CeRhGe3 (I4mm, with k = (0, 0, 3/4), at 1.5 K, by neutron diffraction, on a powder) | experimental | magnetic order antiferromagnetic
IrLiO6Sr3 (R-3c) | experimental | magnetic order none
Er3Cu4Sn4 (C2/m, with an incommensurate modulation on one of two Er sites, at 1.4 K, by neutron diffraction, on a powder) | experimental | magnetic order antiferromagnetic
Y3MnAu5 (R-3, probably in a planar helix, by magnetic susceptibility, on a polycrystal, at low temperature) | experimental | magnetic order antiferromagnetic